Task: estimate the HSE06 result for tetragonal copper aluminum diselenide [P4₂/m, #84].
Answer: mean atomic volume 28.8 Å³ per atom
Experimentally, CuAlSe2 (I-42d) has a volume of 21.54 Å³/atom (diffraction).